With r²SCAN, we obtain for Hf2Ta2C3 (space group C2/m) a shear modulus of 144 GPa, a Young's modulus of 358 GPa, a Poisson ratio of 0.25, a density of 13.6 g/cm³, a hydrostatic bulk modulus of 237 GPa and a universal anisotropy index of 0.11.
With LDA, we obtain for C40 NbSi₂ a shear modulus of 153 GPa and a Young's modulus of 362 GPa. In the lab, it shows a shear modulus of 153.2 GPa (single crystal, resonant ultrasound spectroscopy) and a Young's modulus of 362.8 GPa (single crystal, resonant ultrasound spectroscopy).
With r²SCAN+rVV10, we obtain for PdLa₈As₃Te₄ (space group R3̄m) a shear modulus of 32.7 GPa, a Young's modulus of 83.5 GPa, a Poisson ratio of 0.28, a density of 6.44 g/cm³, a hydrostatic bulk modulus of 62.1 GPa and a universal anisotropy index of 1.2.
Calculations on Ag₅Sb (space group C2/m) with r²SCAN yield a shear modulus of 17.1 GPa, a Young's modulus of 48.1 GPa, a Poisson ratio of 0.41, a density of 9.78 g/cm³, a hydrostatic bulk modulus of 88.0 GPa and a universal anisotropy index of 3.8.
With r²SCAN, we obtain for ZnTi₃N (space group Pm3̄m) a shear modulus of 99.9 GPa, a Young's modulus of 251 GPa, a Poisson ratio of 0.26, a density of 5.43 g/cm³, a hydrostatic bulk modulus of 174 GPa and a universal anisotropy index of 0.11.
Calculations on V₄TiCoO₁₂ (space group C2) with r²SCAN+U yield a shear modulus of 34.7 GPa, a Young's modulus of 86.2 GPa, a Poisson ratio of 0.24, a density of 3.43 g/cm³, a hydrostatic bulk modulus of 51.5 GPa and a universal anisotropy index of 0.92.
Calculations on V₂ScAgO₇ (space group C2) with r²SCAN yield a shear modulus of 34.9 GPa, a Young's modulus of 93.4 GPa, a Poisson ratio of 0.34, a density of 4.05 g/cm³, a hydrostatic bulk modulus of 91.6 GPa and a universal anisotropy index of 1.2.
Calculations on ScCrO3 (space group P213) with r²SCAN+U yield a shear modulus of 101 GPa, a Young's modulus of 259 GPa, a Poisson ratio of 0.29, a density of 4.46 g/cm³, a hydrostatic bulk modulus of 203 GPa and a universal anisotropy index of 0.10.
Calculations on FeSiAsP (space group Pnma) with r²SCAN yield a shear modulus of 120 GPa and a Young's modulus of 281 GPa.
With r²SCAN, we obtain for Sc3Ag2Al (space group Cmmm) a shear modulus of 37.1 GPa, a Young's modulus of 97.3 GPa, a Poisson ratio of 0.31, a density of 5.27 g/cm³, a hydrostatic bulk modulus of 86.5 GPa and a universal anisotropy index of 2.0.
With r²SCAN, we obtain for CuTbPbSe₃ (space group Pnma) a shear modulus of 26 GPa and a Young's modulus of 66 GPa.
With r²SCAN, we obtain for GaIrRuMn (space group F4̄3m) a shear modulus of 123 GPa, a Young's modulus of 314 GPa, a Poisson ratio of 0.28, a density of 12.8 g/cm³, a hydrostatic bulk modulus of 232 GPa and a universal anisotropy index of 0.36.
Calculations on Bi₄Ba₈O₁₇ (space group P1) with r²SCAN yield a shear modulus of 32.5 GPa, a Young's modulus of 85.7 GPa, a Poisson ratio of 0.32, a density of 6.91 g/cm³, a hydrostatic bulk modulus of 76.4 GPa and a universal anisotropy index of 0.30.
Calculations on YIrPtSi2 (space group P4/nmm) with r²SCAN yield a shear modulus of 82.0 GPa, a Young's modulus of 214 GPa, a Poisson ratio of 0.31, a density of 10.5 g/cm³, a hydrostatic bulk modulus of 184 GPa and a universal anisotropy index of 0.06.
Calculations on TiNiTe₂ (space group P3̄m1) (NM calculation) with r²SCAN yield a shear modulus of 48.1 GPa and a Young's modulus of 123 GPa.
With r²SCAN, we obtain for TiInSbO₆ (space group P3̄1c) a shear modulus of 80.7 GPa, a Young's modulus of 210 GPa, a Poisson ratio of 0.30, a density of 6.01 g/cm³, a hydrostatic bulk modulus of 171 GPa and a universal anisotropy index of 0.19.